Computed values

| compound | symmetry | system | functional | remark | calculated bandgap energy [eV] | measured |
|---|---|---|---|---|---|---|
| TiNb2Cu | P4mm | - | PBEsol+SOC | - | 0.0 | - |
| Y4O(NO3)(OH)9 | P2_1 | - | hybrid DFT (HSE06) | - | 5.3 | - |
| wurtzite BeO | - | biaxial ε∥ = +2%, (10-10) plane | hybrid DFT (HSE06) | - | 9.2 | unstrained BeO (wurtzite, P63mc): band gap = 10.6 eV |
| chalcopyrite CuGaS2 | I-42d | on the r2SCAN structure | LC-ωPBE | - | 7.0 | band gap = 2.43 eV |
| Nb6CoRh | Pm-3 | (1,1) superlattice | hybrid DFT (HSE06) | - | 0.0 | - |
| ordered MgTa0.25Nb0.75N2 | R-3m | - | hybrid DFT (HSE06) | - | 0.0 | - |
| Na2SrPuBr8 | P2/m | - | hybrid DFT (HSE06) | - | 1.3 | - |
| LiFeTi2O6 | R3 | - | Hartree-Fock | not the ground state | 14.1 | - |
| Nb3Co | Fm-3m | - | DFT (r2SCAN) | - | 0.0 | - |
| EuZnGe | P6_3/mmc | - | hybrid DFT (HSE06) | - | 0.0 | - |
| Mg2V2O7 | P-3 | - | hybrid DFT (HSE06) | - | 3.5 | - |
| CsTl2NbS4 | I-42m | - | hybrid DFT (HSE06) | - | 3.4 | - |
| Ga2PuBr5 | Fmmm | - | hybrid DFT (HSE06) | - | 0.0 | - |
| (11-20) HfZr2SiC4 surface | P3m1 | 5.2-Å-thick slab | hybrid DFT (HSE06) | - | 0.7 | - |
| Hf5Sb3 | Pnma | - | DFT (r2SCAN) | - | 0.0 | - |
| TiNbV4 | F-43m | fixed TiNbCr4 cell | hybrid DFT (HSE06) | - | 0.0 | - |